First-principles data

3C-SiC in F-43m, -2.4% uniaxial strain along [110] by PBEsol => ν$_{VRH}$ 0.184, isotropic aggregate V$_{P}$ 12.22 km/s, transverse acoustic velocity v$_{T}$ in polycrystalline form 7.609 km/s, Debye temperature from elastic constants 1153 K; vs observed: unstrained SiC (3C, F-43m): Debye temperature 1200 K (quoted as acoustic-phonon Debye temperature, approximate); unstrained SiC (cubic, F-43m): longitudinal speed of sound 11.2 km/s; unstrained SiC (phase not stated): transverse speed of sound 7.6 km/s (macroscopically isotropic); unstrained SiC (β, F-43m): Poisson's ratio 0.21 (ceramic)
AlB2-type TaB$_{2}$, at 9 GPa by PBE => density of states within about 0.2 eV of the Fermi energy 0.339 states/eV per atom, average Fermi velocity 8.769 10⁵ m/s
rhombohedral Zr$_{2}$CTe$_{2}$ in R$\bar{3}$m by r2SCAN+rVV10, from the Fermi surface => ⟨ω$_{p}$⟩ 3.60 eV
trigonal B$_{4}$P$_{4}$N$_{4}$Se$_{3}$ in P3 by an independent-particle absorption spectrum (r2SCAN, shifted to HSE06's gap) => birefringence at a wavelength of 589 nm 0.037, 589 nm refractive index 1.95, theoretical offset of the absorption edge above E$_{g}$ 0.05 eV
orthorhombic C$_{3}$Si$_{7}$ in Imm2 by GFN1-xTB (tight binding) (remark: doubtful: it relaxed to a cell whose proportions differ from the given one's by over 8%) => volume 15.0 Å³/atom
trigonal Ta$_{3}$GaC$_{2}$ in P$\bar{3}$m1 by r2SCAN => formation energy from the elements -0.55 eV per atom
alpha-MoB$_{2}$ by LDA => volume 8.5 Å³/atom; vs observed: volume 8.36 Å³/atom (diffraction)
Li2CaO2 in P-3m1 by r2SCAN => STH binding energy 0.41 eV, hole polaron level above the VBM 1.65 eV
LiMgAs in F-43m by r2SCAN+rVV10 => magnetization M 0.00 μ_B/atom
rhombohedral RbHS in R3m by r2SCAN => theoretical E$_{g}$^dir 3.66 eV
tetragonal B$_{3}$N$_{2}$As in I$\bar{4}$m2, -2% uniaxial strain along [100] by GFN1-xTB (tight binding) => volume 8.1 Å³/atom
orthorhombic TiSF in Pmmn by rev-vdW-DF2 => magnetization M 0.00 μ_B/atom